We ran r2SCAN on MoB2 (space group P63/mmc) and found that its G is 236 GPa, its elastic modulus is 565 GPa, its Poisson's ratio σ is 0.20, its ρ_calc is 7.13 g/cm^3, its K is 311 GPa and its AU is 0.02. Measurements on MoB2 (AlB2 type, P6/mmm) find a density of 7780 kg/m³, or 7.78 g/cm³. Measurements on MoB2 (R-3m) find a bulk modulus of 314 GPa (powder, synchrotron XRD in diamond anvil cell to 24.1 GPa). Measurements on MoB2 (phase not stated) find a Young's modulus of 569 GPa.
When CaZn₃(CO₃)₄ (space group R32, no. 155) is calculated with r2SCAN, the G is 34.5 GPa, the elastic modulus is 94.7 GPa, the Poisson's ratio σ is 0.37, the ρ_calc is 3.86 g/cm^3, the K is 116 GPa and the AU is 1.3.
When HTeO₃ (space group Pna2₁, no. 33) is calculated with r2SCAN+rVV10, the G is 35.3 GPa, the elastic modulus is 85.5 GPa, the Poisson's ratio σ is 0.21, the ρ_calc is 5.15 g/cm^3, the K is 48.5 GPa and the AU is 0.22.
When BaGaO(BO₃) (space group Pccn, no. 56) is calculated with r2SCAN, the G is 21.3 GPa, the elastic modulus is 57.7 GPa, the Poisson's ratio σ is 0.36, the ρ_calc is 4.26 g/cm^3, the K is 62.3 GPa and the AU is 1.6.
When Y₄Co₂Sn₅ (space group C2/m, no. 12) is calculated with r2SCAN, the G is 42.3 GPa, the elastic modulus is 106 GPa, the Poisson's ratio σ is 0.26, the ρ_calc is 6.84 g/cm^3, the K is 72.5 GPa and the AU is 0.21.
We ran r2SCAN on Dion–Jacobson rubidium calcium tantalate and found that its G is 35.7 GPa, its elastic modulus is 95.9 GPa, its Poisson's ratio σ is 0.35, its ρ_calc is 6.27 g/cm^3, its K is 94.5 GPa and its AU is 18.
When Tl₂(IO₃)₃ (space group P1̄, no. 2) is calculated with r2SCAN, the G is 15.6 GPa, the elastic modulus is 39.8 GPa, the Poisson's ratio σ is 0.28, the ρ_calc is 6.29 g/cm^3, the K is 29.6 GPa and the AU is 0.42.
We ran r2SCAN on Sc₂SnS₄ (space group Cmcm, no. 63) and found that its G is 33.2 GPa, its elastic modulus is 84.6 GPa, its Poisson's ratio σ is 0.28, its ρ_calc is 3.72 g/cm^3, its K is 62.5 GPa and its AU is 0.29.
We ran r2SCAN+rVV10 on Sn3Sb4 (space group P-43m) and found that its G is 18 GPa and its elastic modulus is 47 GPa.
We ran r2SCAN on ScZr₂N₃ (space group P3̄m1, no. 164) and found that its G is 169 GPa and its elastic modulus is 412 GPa.
We ran r2SCAN on beta-lithium gallate and found that its G is 50 GPa and its elastic modulus is 129 GPa.
We ran r2SCAN on Mn5Ga3 (space group Cmmm) and found that its G is 54.8 GPa, its elastic modulus is 133 GPa, its Poisson's ratio σ is 0.21, its ρ_calc is 7.10 g/cm^3, its K is 77.3 GPa and its AU is 1.9.
We ran r2SCAN+U on CoAuO₂ (space group R3̄m, no. 166) and found that its G is 76.7 GPa, its elastic modulus is 205 GPa, its Poisson's ratio σ is 0.34, its ρ_calc is 10.9 g/cm^3, its K is 209 GPa and its AU is 1.8.
When Mn3PdPt12 (space group P4/mmm) is calculated with r2SCAN, the G is 86.2 GPa, the elastic modulus is 230 GPa, the Poisson's ratio σ is 0.33, the ρ_calc is 18.1 g/cm^3, the K is 232 GPa and the AU is 0.40.
We ran r2SCAN+U on V₃O₄F₂ (space group P1̄, no. 2) and found that its G is 83.1 GPa, its elastic modulus is 216 GPa, its Poisson's ratio σ is 0.30, its ρ_calc is 4.45 g/cm^3, its K is 180 GPa and its AU is 0.97.
We ran r2SCAN on K3SbO4 (space group P2/c) and found that its G is 21.4 GPa, its elastic modulus is 57.0 GPa, its Poisson's ratio σ is 0.33, its ρ_calc is 3.88 g/cm^3, its K is 55.2 GPa and its AU is 9.8.